Task: estimate the r2SCAN result for Na4WO5 [P-1, #2].
Answer: volume 12 Å³/atom

Q: What does PET-OMat-S+D3(BJ) (machine-learned potential) give for AlBNP [P3m1, #156] (4 GPa)?
A: The volume is 11 Å³/atom.

As measured, ThOSe (P4/nmm) has a volume of 19.10 Å³/atom (diffraction).
Q: What does r2SCAN+rVV10 give for thorium oxide selenide [P4/nmm, #129]?
A: The volume is 19 Å³/atom.

Task: estimate the r2SCAN+rVV10 result for BaHg2Tl6 [P4/mmm, #123].
Answer: volume 30 Å³/atom

Task: estimate the r2SCAN result for Y2MgGeO6 [R3, #146].
Answer: volume 11 Å³/atom

Task: estimate the r2SCAN result for KLi2Bi [Pmmn, #59].
Answer: volume 29 Å³/atom

Task: estimate the r2SCAN result for KCdSb3O6 [R3, #146].
Answer: volume 20 Å³/atom

Task: estimate the optB88-vdW result for ordered Na0.25Li0.75Cl [Pm-3m, #221].
Answer: volume 18 Å³/atom

Task: estimate the r2SCAN result for Zr2Rh [C2/m].
Answer: volume 20 Å³/atom

In experiments on unstrained SiO2 (P3221), the volume is 12.57 Å³/atom (diffraction).
Task: estimate the PET-OMat-S+D3(BJ) (machine-learned potential) result for alpha-quartz silicon(IV) oxide [P3_121, #152] ((0001) in-plane biaxial strain of +0.5%).
Answer: volume 13 Å³/atom

Task: estimate the r2SCAN result for La3ScO6 [R3].
Answer: volume 16 Å³/atom

Task: estimate the r2SCAN result for KMgAs [F-43m, #216].
Answer: volume 26 Å³/atom

Q: What does r2SCAN give for D022 titanium trialuminide?
A: The volume is 16 Å³/atom.

Experimentally, RbCd3V3O11 (P21/c) has a volume of 14.22 Å³/atom (diffraction).
Q: What does r2SCAN give for RbCd3V3O11 [P2_1/c, #14]?
A: The volume is 14 Å³/atom.

Q: What does r2SCAN give for Ca2Be2ZrN4 [P2_1/c, #14]?
A: The volume is 12 Å³/atom.

As measured, CsI (Pm-3m) has a volume of 47.62 Å³/atom (diffraction).
Q: What does PBEsol give for rock salt caesium iodide?
A: The volume is 56 Å³/atom.

Q: What does PET-OMAD-S (machine-learned potential) give for HfSc3N4 [Pm-3m, #221]?
A: The volume is 11 Å³/atom.

Measurements on ZrC (Fm-3m) find a volume of 12.98 Å³/atom (298 K, diffraction).
Task: estimate the r2SCAN result for cubic zirconium(IV) carbide.
Answer: volume 13 Å³/atom

Q: What does r2SCAN give for LiCaSb [F-43m]?
A: The volume is 30 Å³/atom.

Task: estimate the r2SCAN result for Th2AsN2 [P-3m1, #164].
Answer: volume 21 Å³/atom

Measurements on CuS2 (P21) find a volume of 15.46 Å³/atom (293 K, diffraction).
Task: estimate the r2SCAN+rVV10 result for CuS2 [Pnnm].
Answer: volume 16 Å³/atom

Task: estimate the r2SCAN result for FeCuP [P4/nmm, #129].
Answer: volume 12 Å³/atom

Task: estimate the r2SCAN result for Sc4Pt4Si7 [I4/mmm].
Answer: volume 16 Å³/atom

Q: What does PBE give for NaSmSe2 [R-3m]?
A: The volume is 27 Å³/atom.

Task: estimate the r2SCAN result for HfH3 [Pm-3n].
Answer: volume 7 Å³/atom

Q: What does PBE give for MgCNi3 [Pm-3m, #221] (12 GPa)?
A: The volume is 11 Å³/atom.

Task: estimate the r2SCAN result for Na2ScF5 [Cmcm, #63].
Answer: volume 16 Å³/atom

Experimentally, SrS (Fm-3m) has a volume of 27.27 Å³/atom (diffraction).
Q: What does PET-OMAD-S (machine-learned potential) give for rock salt strontium monosulfide?
A: The volume is 27 Å³/atom.

Task: estimate the PBEsol result for CsAu2 [P6/mmm, #191].
Answer: volume 32 Å³/atom

Q: What does r2SCAN+rVV10 give for ordered SrBr0.5Cl1.5 [Pn-3m, #224]?
A: The volume is 29 Å³/atom.

Q: What does PBE give for AlB2-type NbB2 [P6/mmm]?
A: The volume is 9 Å³/atom.

Measurements on AlTi4N3 (P63/mmc) find a volume of 11.33 Å³/atom (diffraction).
Task: estimate the r2SCAN result for AlTi4N3 [P-6m2, #187].
Answer: volume 11 Å³/atom